Simulation summary

[r2SCAN meta-GGA] La₃Pt₂Cu₂Ge₄ (Immm, no. 71): mean Bader atomic volume of lanthanum = 22.4 Å³, mean Bader atomic volume of platinum = 21.2 Å³, mean Bader atomic volume of copper = 18.6 Å³, mean Bader atomic volume of germanium = 20.6 Å³
[B3LYP] 9R-barium ruthenate (R3̄m, no. 166): magnetic moment per atom = 0.13 μB per atom [experimental value: BaRuO3 (3C cubic perovskite, Pm-3m): saturation moment per atom 0.16 μB]
[r2SCAN+U shifted to the HSE06 gap] Mg2NbVO6 (R3): ordinary refractive index at 589 nm = 2.17, RI at 589 nm (along c) = 2.14
[r2SCAN meta-GGA] Ca₂AlSn (P2₁/m, no. 11): wavelength at the reflectance minimum = 510 nm, dip reflectivity R_dip = 43 %
[B3LYP] BaWF₆ (R3̄m, no. 166), constrained to the BaPbF₆ lattice (remark: doubtful: a missing or small moment may come from starting with too little spin, or none): calculated energy band gap = 1.72 eV
[r2SCAN+U] SrTi₄O₈ (P1̄, no. 2), (001) surface, outermost layer a half layer of Sr, subsurface 3 O (remark: The ionisation energy lies outside the usual range, so it may be wrong): lowest empty surface level below the bottom of the conduction band = 0.17 eV, directionally averaged tensile surface stress = -0.4 N/m
[r2SCAN with HSE06 band edges] Ag₂MgSnS₄ (I4̄, no. 82), V_S center (remark: further charges may be stable): zero-phonon energy for electron capture at a centre of charge +1 = 1.41 eV, relaxation energy for electron capture in charge state +1 = 0.57 eV, mean phonon energy E_ph for capture of an electron by the +1 charge state = 24 meV, Huang–Rhys factor S (lower bound, electron capture, q = +1) = 23.9, classical nonradiative multiphonon (NMP) barrier for electron capture in charge state +1 = 0.30 eV, vertical emission energy for radiative electron capture by the +1 state = 0.83 eV
[r2SCAN meta-GGA] Cu₂C₃S₃ (P1̄, no. 2): Cu-projected ⟨ω_ph⟩ = 132 cm^-1, C-projected ⟨ω_ph⟩ = 836 cm^-1, S-projected ⟨ω_ph⟩ = 305 cm^-1
[r2SCAN meta-GGA] Sc₆AuAs₂Se₃ (C2/m, no. 12): mean atomic volume = 20.7 A^3/atom
[HSE06 hybrid DFT] Li₆Gd₂UN₆ (P3̄1m, no. 162): calculated min. direct gap = 2.56 eV, calculated band gap with SOC = 2.30 eV
[r2SCAN meta-GGA] HgZn₃O₄ (Pmn2₁, no. 31), at T = 300 K: a-axis κ_ph within one 100 nm crystallite = 3.4 W/(m K), intragranular κ_lat along the b axis (grain size 100 nm) = 2.5 W/(m K), κ_L along c in a single 100 nm grain = 3.8 W/(m K)
[r2SCAN meta-GGA] LaPd6Bi (P4/mmm), (001) surface, ending in half a plane of PdBi over 2 Pd: E_vac − E_F = 4.24 eV
[HSE06 hybrid DFT] Y₃BiO₃ (C2/m, no. 12), (001) surface, outermost layer Y, subsurface O, from the bulk band edges: surface electron affinity (EA) = 1.44 eV
[r2SCAN shifted to the HSE06 gap] K₃Y₂RhO₆ (C2/m, no. 12): refractive index n (λ → ∞) = 1.93, electronic contribution to the dielectric constant = 3.74, real part of the complex refractive index at 589 nm = 1.98, long-wavelength birefringence = 0.106, Δn at 589 nm = 0.122, V_d = 28
[r2SCAN meta-GGA] alpha-BaAl₂Ge₂: DOS at the Fermi level = 0.051 per eV per atom
[r2SCAN meta-GGA] KCuSe (P6₃/mmc, no. 194): single-crystal elastic constant C11 = 106 GPa, single-crystal elastic constant C12 = 37.8 GPa, single-crystal elastic constant C13 = 15.0 GPa, single-crystal elastic constant C33 = 48.8 GPa, single-crystal elastic constant C44 = 18.0 GPa
[HSE06 hybrid DFT] AlSi₃C₃N (Pmn2₁, no. 31): formation energy from the elements = -0.46 eV/atom
[r2SCAN+rVV10] (NO2)OsF6 (Cmmm): formation energy from the elements = -1.49 eV/atom
[r2SCAN+U] ScMoO₄ (Pbcn, no. 60), at T = 300 K: 50% quantile of the κ_L-weighted phonon frequency distribution for a 100 nm grain size = 102 cm^-1, 90% quantile of the κ_L-weighted phonon frequency distribution for a 100 nm grain size = 234 cm^-1
[PBEsol+DMFT] FeRh2Ge (Fm-3m): highest long-lived on-site d-electron moment in the paramagnetic (PM) phase = 2.843 μ_B, maximum instantaneous local moment of a d shell = 2.972 μ_B
[r2SCAN+rVV10] vacancy-ordered double perovskite cesium hexabromostannate (Fm3̄m, no. 225): electron density-of-states effective mass = 0.37 m_e, effective density of states in the conduction band at room temperature = 5.7e+18 per cm³, CB1–CB2 separation = 4.02 eV, hole effective mass = 1.7 m_e, hole DOS effective mass = 6.3 m_e, effective density of states for holes at room temperature = 4e+20 per cm³
[r2SCAN meta-GGA] Nb₂CoPt₉ (P4/mmm, no. 123): d_NN(Nb–Pt) = 2.71 Å, d_NN(Co–Pt) = 2.78 Å, shortest Pt–Pt distance = 2.78 Å
[r2SCAN meta-GGA] Ca₂Pt₃CuGa₄ (P4̄m2, no. 115): mean Bader atomic volume of calcium = 13.7 Å³, mean Bader atomic volume of platinum = 26.8 Å³, mean Bader atomic volume of copper = 16.1 Å³, mean Bader atomic volume of gallium = 15.4 Å³
[BLYP] CoPt₄Ge₃ (I4/mmm, no. 139), constrained to the CoPt₄Cu₃ lattice: calculated energy band gap = 0.00 eV